{"compound": "W5Os9Ga2B4", "space_group": "Cmmm", "method": "r²SCAN", "mass density [g/cm³]": 18.29, "E_hull (compound itself excluded from the hull) [meV atom⁻¹]": 89, "E_coh per atom [eV per atom]": 7.28, "total DOS at the Fermi energy [per eV per atom]": 0.31}
{"compound": "Mg2NiMn3O8", "space_group": "C2/m", "system": "element: Mn", "method": "r²SCAN+U+V (U and V by linear response)", "largest atomic magnetic moment from r²SCAN+U+V [Bohr magnetons]": 3.46}
{"compound": "AlIn3Sb4 with −2% applied strain", "method": "VASP (HSE06, coarse mesh)", "radiative coefficient B [10⁻¹⁰ cm³/s]": 1.85, "log₁₀ of the direct e-e-h Auger–Meitner coefficient C_n [cm⁶/s]": -27.86, "lowest indirect valley (X or L) energy above the direct valley [eV]": 0.256}
{"compound": "hexagonal HfC2", "space_group": "P6/mmm", "method": "GGA-PBEsol", "cell volume per atom [Å³/atom]": 9.4}
{"compound": "trigonal Ti2NbCN2", "space_group": "P3m1", "method": "PET-OMAD-S (machine-learned potential)", "minimum optical phonon frequency ω_min at the Γ point (imaginary modes negative) [1/cm]": 154.2}
{"compound": "trigonal RhPd2H5", "space_group": "P3m1", "method": "r²SCAN", "cell volume per atom [Å³/atom]": 7.6}
{"compound": "cubic TiMo", "space_group": "Pm-3m", "method": "PW91", "mean density of states in a window of roughly ±0.2 eV centred on E_F [states/eV per atom]": 1.682, "mean Fermi speed [10⁵ m/s]": 4.222, "isotropically averaged Drude plasma energy [eV]": 8.652, "direction-averaged ρλ [10⁻¹⁶ Ω m²]": 3.655}
{"compound": "zinc blende ZnS", "system": "under uniaxial strain of -1.5% in the [001] direction", "experiment": "unstrained ZnS (zincblende, F-43m): hole mass = 0.59 m_e (300 K)", "method": "GGA-PBEsol", "reciprocal of the direction-averaged inverse hole effective mass [m_e]": 0.396, "strain energy [meV atom⁻¹]": 0.822, "axial stress under uniaxial loading (tensile positive) [GPa]": -0.849}
{"compound": "cubic lithium oxide", "space_group": "Fm-3m", "system": "-1% isotropic strain within the (001) plane", "experiment": "unstrained Li2O (antifluorite, Fm-3m): highest zone-centre phonon = 520 cm⁻¹ (powder, Raman spectroscopy)", "method": "GGA-PBEsol", "remark": "without LO-TO splitting", "maximum zone-center phonon frequency (no LO-TO splitting) [1/cm]": 554}
{"compound": "CoMnO3", "space_group": "R-3", "method": "r²SCAN+U", "mass density [g/cm³]": 5.55}
{"compound": "orthorhombic NaIOF2", "space_group": "Cmc2_1", "method": "r²SCAN", "heat of formation [eV per atom]": -1.57}
{"compound": "trigonal YAgZnP2", "space_group": "P3m1", "method": "BEEF-vdW", "calculated smallest direct band-gap energy E_g,dir [eV]": 0.80}
{"compound": "trigonal Na3MnRhO3F2", "space_group": "P3m1", "method": "r²SCAN+U", "magnetic moment per atom [Bohr magnetons per atom]": 0.00}
{"compound": "monoclinic Mg3AlN3", "space_group": "P2/m", "method": "r²SCAN", "calculated smallest direct band-gap energy E_g,dir [eV]": 2.60}
{"compound": "cubic MgCr2Te4", "space_group": "Fd-3m", "method": "r²SCAN fit to orders", "spin-wave bandwidth from exchange constants fitted to magnetic orderings [meV]": 94, "Curie–Weiss temperature Θ_CW from exchange parameters fitted to magnetic orderings [K]": 339}
{"compound": "B2 PdAl", "system": "wavelength: 633, thickness: 10", "method": "PBEsol, from the optical spectrum", "plasma frequency of the Drude term [eV]": 8.12}